| Compound | Space group | System | Functional | Remark | Result | experiment |
|---|---|---|---|---|---|---|
| Fr2GeTe3O12 | R-3m | - | DFT (r2SCAN) | - | hull distance 0.0 meV atom⁻¹; crystallographic density D_x 7.05 g/cm3; formation energy with SOC -1.389 eV/atom | - |
| Zn3Sr4Ge | Pmm2 | pair: Ge Zn | a learned potential, in random cells that it relaxed and DFT didn't | - | ordering energy ΔE_ord from a machine-learned interatomic potential, in cells optimised with that potential and not with DFT 1 meV atom⁻¹ | - |
| K2NaBrF2 | P4/mmm | - | DFT (r2SCAN) | - | potassium electric field gradient (V_zz) 1.29 ×10²¹ V/m²; η of the EFG at K 0.00; absolute value of the nuclear quadrupole coupling constant of potassium 1.87 MHz; highest nuclear quadrupole resonance frequency of potassium 0.937 MHz; sodium electric field gradient (V_zz) 3.25 ×10²¹ V/m²; η of the EFG at Na 0.00 | - |
| I-42d AgInS2(101) on P-4m2 InGaSb2(100) [zincblende (110)] | - | - | r²SCAN+rVV10 | - | interface separation energy 0.74 J/m^2; shortest interatomic distance across the interface 2.56 Å; interface dipole (ID) 0.84 eV | - |
| ZrIn2Br6 | P4/mnc | - | r²SCAN+rVV10 | - | atomic volume 31.4 Å^3/atom | - |
| a-(SiO2)0.718(B2O3)0.16(P2O5)0.064(Li2O)0.058 | - | - | r²SCAN+rVV10 | a learned potential made the glass; the cells have voids | mass density ρ_m 2.20 g/cm3 | - |
| AlIrRh6 | P4/mmm | - | DFT (r2SCAN) | - | Rh 4d contribution to N(E_F) in states per eV per Rh atom 0.78; Ir 5d contribution to N(E_F) in states per eV per Ir atom 1.00; Al 3p contribution to N(E_F) in states per eV per Al atom 0.10 | - |
| Ni5Ba6O15 | R32 | O 1s core level | hybrid DFT (HSE06) | - | binding energy below the valence band edge 526.67 eV | - |
| Cr4InAuS8 | F-43m | - | DFT (r2SCAN) | - | average phonon frequency 237 cm-1; first-moment Debye temperature 454 K; largest phonon band gap 6 cm-1; zero-point vibrational energy 44.0 meV atom⁻¹; constant-volume specific heat capacity at 298 K 0.398 kJ/(kg K) | - |
| CdO2Cl2 | C2/m | - | hybrid DFT (HSE06) | - | highest O on-site moment magnitude within atom-centered spheres 0.56 Bohr magnetons | - |
| BaMg2AgGa | I4mm | - | DFT (r2SCAN) | - | occupation n_5p per Ba atom 6.0; E_F-referenced center of mass of the occupied Ba 5p partial DOS -13.80 eV; occupation n_4d per Ag atom 9.9; E_F-referenced center of mass of the occupied Ag 4d partial DOS -5.02 eV; occupation n_4s per Ga atom 1.7; E_F-referenced center of mass of the occupied Ga 4s partial DOS -5.89 eV | - |
| Bi4SnS7 | P-3m1 | - | r²SCAN+rVV10 | - | lowest zone-center optical phonon frequency (negative if imaginary) 16.15 cm-1 | - |
| WTlF6 | P-1 | - | r²SCAN+U | - | unsigned on-site spin magnetic moment (W, w/ SOC) 0.43 Bohr magnetons; net spin magnetisation including spin-orbit coupling 0.96 μB per formula unit | - |
| Hf3Ge3N8 | R-3m | - | DFT (PBEsol) | - | elastic tensor component C44 97.23 GPa; Γ-point frequency of the computational cell's topmost phonon branch 781.4 cm-1; Poisson's ratio ν_H in the Hill approximation 0.271; longitudinal sound velocity v_l (polycrystalline) 6.449 km s⁻¹; v_t (polycrystal) 3.618 km s⁻¹; θ_D from elastic constants 528.6 K | - |
| Ac(111) (Fm-3m) on an YF3(101) (Pnma) substrate | - | - | r²SCAN+rVV10 | this method failed a lab check: work of separation | interface separation energy 0.78 J/m^2 | - |
| K2CsSb2Br9 | P-3m1 | - | hybrid DFT (HSE06) | - | computed electronic band gap 2.28 eV | - |
| DyPd2Si2 | I4/mmm | - | DFT (r2SCAN) | - | K_0 144 GPa | - |
| Pt2USi2 | I4/mmm | - | DFT-LDA | - | atomic volume 16.2 Å^3/atom | Pt2USi2 (P4/nmm): volume = 17.07 Å³/atom (diffraction) |
| Zn3SeTe2 | C222 | - | LC-ωPBE | - | computed minimum direct energy gap 5.966 eV | - |
| WAg2Se4 | I-42m | - | r²SCAN+rVV10 | - | heat of formation -0.23 eV/atom | - |
| Zn2Pt9V | P4/mmm | - | DFT (r2SCAN) | - | d_NN(Pt–Pt) 2.72 Å; shortest Pt–Zn bond length 2.72 Å; shortest V–Pt bond length 2.72 Å | - |
| theta-Al2O3 | - | (Mg_Al–N_O) defect complex | PBE0 | - | complex binding energy (Mg_Al (q = 0) + N_O (q = +2) ⇌ (Mg_Al–N_O) (q = +2), > 0 is attractive) 1.41 eV; complex binding energy (Mg_Al (q = -1) + N_O (q = +2) ⇌ (Mg_Al–N_O) (q = +1), > 0 is attractive) 1.29 eV; complex binding energy (Mg_Al (q = -1) + N_O (q = +1) ⇌ (Mg_Al–N_O) (q = 0), > 0 is attractive) 0.33 eV; complex binding energy (Mg_Al (q = -1) + N_O (q = 0) ⇌ (Mg_Al–N_O) (q = -1), > 0 is attractive) -0.29 eV; complex binding energy (Mg_Al (q = -1) + N_O (q = -1) ⇌ (Mg_Al–N_O) (q = -2), > 0 is attractive) -1.04 eV | - |
| Ga3Rh5 | Cmmm | - | DFT (r2SCAN) | - | modulus of rigidity 75.1 GPa; E-modulus 202 GPa; Poisson's coefficient ν 0.35; crystallographic density D_x 10.9 g/cm3; bulk modulus B 219 GPa; universal elastic anisotropy index 2.2 | - |
| Na4P4O8N4H4·2H2O | C2/c | - | DFT (r2SCAN) | - | avg. Bader charge (Na) 0.90 e; avg. Bader charge (P) 3.77 e; avg. Bader charge (O) -1.52 e; avg. Bader charge (N) -1.98 e; avg. Bader charge (H) 0.55 e | - |